At the Boltzmann equation in the hybrid HSE06 level, ScGaO3 in R-3 shows a coherence fraction κ_C/κ_L at 300 K (HSE06, BTE) of 5.36 %, a κ_L anisotropy (max/min) at 300 K from the HSE06 phonon BTE of 1.03, a lowest principal lattice thermal conductivity κ_lat at T = 300 K with the HSE06 hybrid functional of 10.5 W/m-K, an average fractional linewidth Γ/ω at T = 300 K from the HSE06 phonon BTE of 2.18 % and a direction-averaged lattice thermal conductivity κ_lat at 300 K from the HSE06 phonon BTE of 10.72 W/m-K.

According to Boltzmann equation in the hybrid HSE06, titanite-type CaAlSiO4F has a coherence fraction κ_C/κ_L at 300 K (HSE06, BTE) of 9.07 %, a κ_L anisotropy (max/min) at 300 K from the HSE06 phonon BTE of 1.65, a κ_L along the lowest-κ direction at 300 K (HSE06, BTE) of 5.40 W/m-K, a mean relative phonon linewidth at 300 K (HSE06) of 1.9 % and a κ_l,avg (HSE06, T = 300 K) of 7.27 W/m-K.

At the Boltzmann equation in the hybrid HSE06 level, AgIn5Te8 (silver indium telluride) in P-42m, tetragonal shows a coherence fraction κ_C/κ_L at 300 K (HSE06, BTE) of 3.84 %, a κ_L anisotropy (max/min) at 300 K from the HSE06 phonon BTE of 1.93, a lowest principal lattice thermal conductivity κ_lat at T = 300 K with the HSE06 hybrid functional of 1.28 W/m-K, an average fractional linewidth Γ/ω at T = 300 K from the HSE06 phonon BTE of 1.54 % and a direction-averaged lattice thermal conductivity κ_lat at 300 K from the HSE06 phonon BTE of 2.07 W/m-K. In experiments on it, the thermal conductivity is 1.08 W/(m K) (polycrystal, 295 K, laser flash).

At the Boltzmann equation in the hybrid HSE06 level, BaRh2Si9 (barium rhodium silicide) in C2/c, monoclinic shows a coherence fraction κ_C/κ_L at 300 K (HSE06, BTE) of 3.44 % and an average fractional linewidth Γ/ω at T = 300 K from the HSE06 phonon BTE of 0.78 %.